Simulation summary

Formula	Space group	System	Functional	Result	experiment
cooperite (platinum monosulfide)	-	under biaxial strain of -1.5% in the (001) plane	DFT (PBEsol)	lowest zone-center optical phonon frequency (negative if imaginary) 106.9 1/cm	-
ThRu3C	Pm-3m	-	DFT (r2SCAN)	cell volume per atom 14.9 A^3/atom	-
YTeCl	Pmmn	-	a calculation of effective masses (r²SCAN on HSE06+D3's structure, without spin-orbit coupling)	m_h* along the lightest direction 0.23 m₀; m_h* along the heaviest direction 7.37 m₀; energy separation between the highest and second-highest valence bands at the VBM k-point 0.74 eV; minimum interband spacing to the next-higher band over near-edge electron states 0.00 eV; minimum energy spacing between the highest and second-highest valence bands near the band edge 0.65 eV	-
calcium fluoride	Fm-3m	+2% equibiaxial strain in (111), other strain components zero	DFT (LDA)	electron band mass 0.55 m₀	-
CaMg2Sb2	P-3m1	under biaxial strain of -1% in the (0001) plane	DFT (PBEsol)	reciprocal of the direction-averaged inverse hole effective mass 0.217 m₀; E(ε) − E(0) 1.765 meV/atom; average in-plane normal stress (+ tensile, − compressive) -1.009 GPa	-
Li2HgSiO4	Pnma	-	DFT (r2SCAN)	formation enthalpy -2.14 eV per atom	-
Cu6Hg3As4S12	R3	+1.5% uniaxial strain along [0001]	DFT (PBE)	E(ε) − E(0) 1.048 meV/atom; σ (uniaxial, tension positive) 1.125 GPa	-
rhodium tribromide(001) slab	C2/m	-	r²SCAN+rVV10	specific surface energy 0.13 J/m^2	-
Na2Ag2SnTe4	C2/m	-	DFT (r2SCAN)	formation enthalpy -0.48 eV per atom	-
cobalt pentlandite (Co9S8)	-	-	DFT (r2SCAN)	D_calc 5.70 g/cm^3; E_hull (compound itself excluded from the hull) 51 meV/atom; atomization energy per atom 4.32 eV per atom; electronic DOS g(E_F) 0.30 per eV per atom	density = 5.321 g/cm³ (pycnometry), cohesive energy = 4.23 eV per atom
KTlO2	R-3m	-	PBE0@PBE	calculated band gap 2.75 eV	-
NaCuNiF6	R3	-	hybrid DFT (HSE06)	maximum local magnetic moment 1.69 Bohr magnetons; saturation magnetization 0.00 T	-
LaPt5	P6/mmm	-	DFT (PBEsol)	unit-cell parameter a 5.379 angstrom; unit-cell edge length c 4.377 angstrom; D_calc 16.87 g/cm^3; average nearest-neighbor distance 2.754 angstrom	a = 5.393, c = 4.388 Å
Sc2Sn7	Immm	-	DFT (r2SCAN)	D_calc 6.78 g/cm^3; E_hull (compound itself excluded from the hull) 48 meV/atom; atomization energy per atom 3.70 eV per atom; electronic DOS g(E_F) 0.40 per eV per atom	-
europium orthosilicate	P21	-	DFT (PBE)	D_calc 6.08 g/cm^3; atomization energy per atom 5.87 eV per atom	Eu2SiO4 (monoclinic, P21/c): density = 6.67 g/cm³ (single crystal, 293 K)
MoB2O6	P1	-	DFT (r2SCAN)	cell volume per atom 12.1 A^3/atom	-